Computed values

AcBr2F (R3m); Boltzmann equation in r2SCAN+rVV10; share of the lattice thermal conductivity that is tunnelling between modes at 300 K by the Boltzmann equation in r2SCAN: 1.00 %; ratio of the lattice thermal conductivity in r2SCAN with dispersion forces at 300 K in the best direction to that in the worst: 5.9; lattice thermal conductivity in its worst direction at 300 K by the Boltzmann equation in r2SCAN: 0.79 W/(m K); mean width of the phonons, as a share of their frequency, in r2SCAN with dispersion forces at 300 K: 1.7 %; mean lattice thermal conductivity at 300 K by the Boltzmann equation in r2SCAN: 3.37 W/(m K)
HgZn3Te4 (Pmn21); Boltzmann equation in r2SCAN; share of the lattice thermal conductivity that is tunnelling between modes at 300 K by the Boltzmann equation in r2SCAN: 4.00 %; ratio of the lattice thermal conductivity in r2SCAN at 300 K in the best direction to that in the worst: 1.39; lattice thermal conductivity in r2SCAN at 300 K in the worst direction: 2.13 W/(m K); mean width of the phonons, as a share of their frequency, in r2SCAN at 300 K: 1.6 %; mean lattice thermal conductivity at 300 K by the Boltzmann equation in r2SCAN: 2.54 W/(m K)
orthorhombic CuInSeS (I212121, orthorhombic); Boltzmann equation in r2SCAN; share of the lattice thermal conductivity that is tunnelling between modes at 300 K by the Boltzmann equation in r2SCAN: 1.69 %; ratio of the best direction's lattice thermal conductivity to the worst's at 300 K by the Boltzmann equation in r2SCAN: 1.06; lattice thermal conductivity in r2SCAN at 300 K in the worst direction: 6.12 W/(m K); mean width of the phonons, as a share of their frequency, at 300 K by the Boltzmann equation in r2SCAN: 2.88 %; mean lattice thermal conductivity at 300 K by the Boltzmann equation in r2SCAN: 6.32 W/(m K)
monoclinic Cu2Ga2TeSe3 (C2, monoclinic); Boltzmann equation in r2SCAN; share of the lattice thermal conductivity that is tunnelling between modes at 300 K by the Boltzmann equation in r2SCAN: 1.51 %; ratio of the best direction's lattice thermal conductivity to the worst's at 300 K by the Boltzmann equation in r2SCAN: 1.17; lattice thermal conductivity in its worst direction at 300 K by the Boltzmann equation in r2SCAN: 6.50 W/(m K); mean width of the phonons, as a share of their frequency, at 300 K by the Boltzmann equation in r2SCAN: 1.71 %; mean lattice thermal conductivity at 300 K by the Boltzmann equation in r2SCAN: 7.05 W/(m K)
tetragonal AgZn2AlSe4 (I-42m, tetragonal); Boltzmann equation in r2SCAN+rVV10; share of the lattice thermal conductivity that is tunnelling between modes at 300 K by the Boltzmann equation in r2SCAN: 4.00 %; ratio of the best direction's lattice thermal conductivity to the worst's at 300 K by the Boltzmann equation in r2SCAN: 1.17; lattice thermal conductivity in its worst direction at 300 K by the Boltzmann equation in r2SCAN: 2.70 W/(m K); mean width of the phonons, as a share of their frequency, at 300 K by the Boltzmann equation in r2SCAN: 2.00 %; mean lattice thermal conductivity at 300 K by the Boltzmann equation in r2SCAN: 3.00 W/(m K)
orthorhombic AlTaO4 (Pbcn, orthorhombic); Boltzmann equation in r2SCAN; share of the lattice thermal conductivity that is tunnelling between modes at 300 K by the Boltzmann equation in r2SCAN: 5.53 %; ratio of the best direction's lattice thermal conductivity to the worst's at 300 K by the Boltzmann equation in r2SCAN: 2.04; lattice thermal conductivity in its worst direction at 300 K by the Boltzmann equation in r2SCAN: 6.89 W/(m K); mean width of the phonons, as a share of their frequency, in r2SCAN at 300 K: 1.2 %; mean lattice thermal conductivity at 300 K by the Boltzmann equation in r2SCAN: 11.20 W/(m K) [experiment: AlTaO4 (C2/m): thermal conductivity 3.9 W/(m K) (polycrystal, 94.5% dense, 298 K, laser flash with DSC heat capacity)]
monoclinic TlSbO4 (P21/c, monoclinic); Boltzmann equation in r2SCAN; share of the lattice thermal conductivity that is tunnelling between modes at 300 K by the Boltzmann equation in r2SCAN: 3.73 %; ratio of the best direction's lattice thermal conductivity to the worst's at 300 K by the Boltzmann equation in r2SCAN: 1.42; lattice thermal conductivity in r2SCAN at 300 K in the worst direction: 6.05 W/(m K); mean width of the phonons, as a share of their frequency, at 300 K by the Boltzmann equation in r2SCAN: 1.64 %; mean lattice thermal conductivity at 300 K by the Boltzmann equation in r2SCAN: 7.14 W/(m K)
cubic MgCd3Se4 (P-43m, cubic); Boltzmann equation in r2SCAN; share of the lattice thermal conductivity that is tunnelling between modes at 300 K by the Boltzmann equation in r2SCAN: 2.00 %; ratio of the best direction's lattice thermal conductivity to the worst's at 300 K by the Boltzmann equation in r2SCAN: 1.00; lattice thermal conductivity in its worst direction at 300 K by the Boltzmann equation in r2SCAN: 5.31 W/(m K); mean width of the phonons, as a share of their frequency, at 300 K by the Boltzmann equation in r2SCAN: 1.70 %; mean lattice thermal conductivity in r2SCAN at 300 K: 5.3 W/(m K)